DFT results

Crystal  Space group  Case  lab value  Method  Volume [Å³/atom]
hexagonal MoZn2  P63/mmc, No. 194  -  -  PBEsol  13.5
tetragonal Ca2Au4GaAl3  P-4m2, No. 115  -  -  r2SCAN  20.1
VNi4Ga  C2/m  -  -  r2SCAN  11.3
V3Mo2Cr  Cmmm  -  -  r2SCAN  13.8
monoclinic Ti2Ta3W2  C2/m, No. 12  -  -  r2SCAN  17.0
tetragonal Al2PAs  P-4m2, No. 115  P = 1 GPa  -  PBEsol  21.4
trigonal CdZn5Se3Te3  P3m1, No. 156  -  -  Stillinger-Weber (force field)  26.3
tetragonal Sc2PtCu2  I4/mmm, No. 139  uniaxial strain ∥ [110]: -0.8%  -  r2SCAN  15.9
Fe4CoSi  P4/mmm  -  -  r2SCAN  11.2
orthorhombic Hf3CP2  Immm, No. 71  -  -  HSE06  16.1
NiPt  Cmm2  -  -  r2SCAN  13.3
Ba2IrO4  I4/mmm  -2% biaxial strain in the (001) plane  -  PBEsol  14.6
tetragonal ZrTi2Co3  P4/mmm, No. 123  -  -  r2SCAN  14.3
cubic Cu3AsS4  P-43m, No. 215  +2.4% biaxial strain parallel to (001)  unstrained Cu3AsS4 (Pmn21): volume = 18.46 Å³/atom (diffraction)  PET-OMAD-S (machine-learned potential)  18.1
tetragonal AgIn2PTe2  I-4m2, No. 119  -  -  r2SCAN  31.0
B3 BeS  -  +1% biaxial strain parallel to (001)  -  SevenNet-l3i5 (machine-learned potential)  14.6